DFT results

Formula	Symmetry	Case	Functional	Volume per atom [A^3/atom]	lab value
Cd2Mg3S3Se2	Imm2, No. 44	biaxial ε_∥ = +0.8%, (010) plane	DFT-PBEsol	24.9	-
LaCoNb2O7Br	P4/mmm, No. 123	biaxial ε_∥ = -1.5%, (001) plane	DFT-PBEsol	14.4	-
Li2O	Pnma, No. 62	biaxial ε_∥ = +3%, (100) plane	DFT-PBEsol	8.0	unstrained Li2O (Fm-3m): volume 8.26 Å³/atom (diffraction)
KLiFeCl5	C2/c, No. 15	-	r²SCAN+U+rVV10	25.7	-
MgS	R3m	-	DFT-r2SCAN	22.7	MgS (Fm-3m): volume 17.61 Å³/atom (diffraction)
U3Rh4Sn13	Pm-3n, No. 223	-	DFT-r2SCAN	22.9	-
Cs2CaCd2Se4	C2/m, No. 12	-	r²SCAN+rVV10	31.5	-
LaCdPS	R-3m, No. 166	-	DFT-PBEsol	24.0	-
K4BaNp3O12	Im-3m	-	DFT-r2SCAN	16.8	-
MgCdAl4O8	F-43m, No. 216	-	DFT-r2SCAN	10.0	-
Nb14WPd	Cmmm, No. 65	-	DFT-r2SCAN	17.6	-
GeCl2Br2	C2/c, No. 15	at p = 4.5 GPa	r²SCAN+D3(BJ)	24.5	-
Sn2Pb2S3Se	Pmmm, No. 47	-	DFT-r2SCAN	26.3	-
Hf2RuPd	Fm-3m, No. 225	-	DFT-r2SCAN	17.5	-
HfTi2Os3Al6	Imm2	-	DFT-PBEsol	14.7	-
RbUO3Br	P21/m	-	DFT-r2SCAN	22.5	-